GGA-PBEsol run on Ba2Zn2Al (space group #71) finished: volume = 28.6 Å³/atom
r²SCAN run on HfMo2NbN4 (space group #25) finished: volume = 10.5 Å³/atom
r²SCAN+rVV10 run on InI (space group #63) finished: volume = 36.0 Å³/atom; vs expt.: volume 37.35 Å³/atom (diffraction)
r²SCAN run on V0.75Cr0.25B2 (space group P6/mmm), random alloy finished: volume = 7.8 Å³/atom
r²SCAN run on Rh6SnPb (space group #8) finished: volume = 15.4 Å³/atom
r²SCAN+rVV10 run on NaCaHgSb (space group F-43m) finished: volume = 26.5 Å³/atom
r²SCAN run on Hf3Rh4Ag (space group #166) finished: volume = 16.6 Å³/atom
r²SCAN+rVV10 run on CrC3N3H6S6 (space group #148) finished: volume = 14.8 Å³/atom